DFT results

MgMnGe (space group #129) was studied in r2SCAN meta-GGA, where its thermal pressure at 300 K (a) equals 3.1 MPa/K, its thermal pressure at 300 K (b) equals 3.1 MPa/K and its thermal pressure at 300 K (c) equals 3.5 MPa/K.

Within r2SCAN + SOC, Sr₂CaP₂ (space group #36) is found to have a undoped Seebeck coefficient (a, 900 K) of -366 μV/K, a undoped Seebeck coefficient (b, 900 K) of -729 μV/K and a undoped Seebeck coefficient (c, 900 K) of -527 μV/K.

Ru₂PtGa₃ (space group #65) was studied in r2SCAN meta-GGA, where its elastic constant (C11) equals 346 GPa, its elastic constant (C12) equals 171 GPa, its elastic constant (C13) equals 164 GPa, its elastic constant (C22) equals 322 GPa, its elastic constant (C23) equals 152 GPa and its elastic constant (C33) equals 325 GPa.

Within r2SCAN meta-GGA, CuAl(001) (space group #12) (terminated by Cu over Al) is found to have a tensile surface stress averaged over directions of 2.6 N/m.

Holes in HfSe3 (space group P21/m) was studied in r2SCAN + SOC (remark: The undoped crystal's own electrons and holes change the coefficient by 10 μV/K or more up to 10¹⁹ per cm³ at 600 K and up to 10²⁰ at 900 K, and the second set's often at heavier doping and lower temperature too. Those values, of which some even have their sign reversed, hang on the gap, and on giving electrons and holes the same relaxation time. r2SCAN usually makes a gap too narrow. HSE06 gives these bands a gap of 0.79 eV), where its Seebeck coefficient at 900 K (doping 1e+18 per cm³) equals -200 μV/K, its Seebeck coefficient at 900 K (doping 1e+19 per cm³) equals -113 μV/K, its Seebeck coefficient at 900 K (doping 1e+20 per cm³) equals 218 μV/K and its Seebeck coefficient at 900 K (doping 1e+21 per cm³) equals 111 μV/K.

Within DD-r2SCANH, sinoite (Si₂N₂O) (+1.6% biaxial strain parallel to (100), zero out-of-plane strain) is found to have a calculated band gap of 7.9 eV.

Within r2SCAN+U, BaYCuFeO₅ (space group #99) (T = 600 K) is found to have a cubic forces at classical thermal displacements percent of harmonic of 25, a four phonon percent of heat carrying phonons scattering of 13 and a tunnelling percent of conductivity of 20.

Within r2SCAN+SOC, VPd₆Cu₅(010) (space group #65) (t_film = 5.8 Å) is found to have a density of states within about 0.2 eV of the Fermi level of 0.520 states/eV per atom.

As measured, AlTi4N3 (P63/mmc) has a linear thermal expansion coefficient of 9.7 10⁻⁶/K (polycrystal, 298 to 1370 K, dilatometry). Within r2SCAN meta-GGA, 413 MAX phase AlTi₄N₃ is found to have a mean linear thermal expansion (200 K) of 5.5 ppm/K, a mean linear thermal expansion (300 K) of 7.2 ppm/K, a mean linear thermal expansion (400 K) of 8.0 ppm/K, a mean linear thermal expansion (500 K) of 8.5 ppm/K, a mean linear thermal expansion (700 K) of 9.0 ppm/K and a mean linear thermal expansion (1000 K) of 9.3 ppm/K.

Within r2SCAN+rVV10 with HSE06 band edges, the Ta₂Se–single-layer WS₂ interface (remark: this method failed a lab check: a barrier's change between two contacts, against spectra) is found to have an electron barrier of 0.238 eV and a hole barrier of 1.83 eV.

Within r2SCAN meta-GGA, AuRhO2 (space group R-3m) is found to have an energy of formation of -0.7 eV per atom.

A Te-on-Cd antisite defect (Te_Cd) in CdBeTe₂ (space group #122) was studied in r2SCAN+rVV10 with HSE06 band edges, where its zero phonon line (hole capture at charge -1) equals 1.53 eV, its relaxation energy (hole capture at charge -1) equals 0.67 eV, its mean phonon energy (hole capture at charge -1) equals 15 meV, its classical barrier to nonradiative capture (hole capture at charge -1) equals 0.28 eV, its emission peak if radiative (hole capture at charge -1) equals 0.87 eV and its emission width at 300 K (hole capture at charge -1) equals 0.44 eV.

ZnGeO₃ (space group #38) was studied in r2SCAN meta-GGA, where its static permittivity equals 6.

Within r2SCAN meta-GGA, ScAgAu2Al2 (space group P-3m1) is found to have an electrons per atom (filled shells, Sc 3d) of 1.9, a band centre from the Fermi level (filled shells, Sc 3d) of -2.22 eV, an electrons per atom (filled shells, Ag 4d) of 9.8, a band centre from the Fermi level (filled shells, Ag 4d) of -5.53 eV, an electrons per atom (filled shells, Au 5d) of 9.6 and a band centre from the Fermi level (filled shells, Au 5d) of -5.65 eV.

ordered Ba₀.₅Ca₀.₅Te (space group #160) was studied in DFT (PBEsol), where its lowest optical phonon at the zone centre (negative if imaginary) equals 77.17 cm⁻¹, its mean electronic relative permittivity equals 6.576, its long-wavelength refractive index (mean over directions) equals 2.564 and its birefringence (extraordinary less ordinary index) equals 0.159.

Within r2SCAN+rVV10, the hexagonal NbN(101̄0)/MgNb₂O₆(100) interface, lattice match 2 is found to have a shortest distance across of 2.09 Å and an interface dipole of 0.612 eV.

Within RPBE, GdMg₃Ni₈(0001) (space group #160) is found to have an adsorption energy of O by RPBE of -1.10 eV, an adsorption energy of OH by RPBE of -1.37 eV and an adsorption energy of O less that of OH by RPBE of 0.27 eV.

Sc₂Pd₈Au (space group #12) was studied in r2SCAN meta-GGA, where its interband ε2 (0.5 eV) equals 54, its interband ε2 (0.75 eV) equals 44, its interband ε2 (1 eV) equals 34, its interband ε2 (1.25 eV) equals 30, its interband ε2 (1.5 eV) equals 26 and its interband ε2 (2 eV) equals 22.

ScIrPtSn (space group #119) was studied in DFT (PBEsol), where its lowest optical phonon at the zone centre (negative if imaginary) equals 95.33 cm⁻¹, its resistivity from phonons at 300 K (in the basal plane) equals 47.20 μΩ cm, its resistivity from phonons at 300 K (along c) equals 15.12 μΩ cm, its electron-phonon coupling constant λ equals 0.126 and its electrons' mean free path at 300 K equals 20.02 nm.

Within r2SCAN meta-GGA, Sr2Au4Ge3Bi (space group P-4m2) is found to have a states at the Fermi level of 0.40 per eV per atom.

Within r2SCAN meta-GGA, RbNaCdTe₂ (space group #119) is found to have a volume of 35 Å³ per atom.

Within r2SCAN meta-GGA, CaPtSi (space group #14) is found to have a states at Fermi level with spin-orbit coupling of 0.20 per eV per atom and a cohesive energy with spin-orbit coupling of 4.99 eV/atom.

Within r2SCAN meta-GGA, BiRuS (space group #14) (T = 300 K) is found to have a lattice thermal conductivity of 16 W/(m K), an isotopically pure lattice thermal conductivity of 16 W/(m K), a lattice thermal conductivity in 100 nm grains of 5.2 W/(m K), a lattice thermal diffusivity of 8.1 mm²/s, an isochoric heat capacity of 1.92 MJ/(m³ K) and a heat capacity weighted anharmonic linewidth percent of frequency of 0.62.

Within r2SCAN+rVV10, GeP (space group #160) (remark: may be too low, without LO-TO splitting) is found to have a highest phonon frequency of 397 cm-1.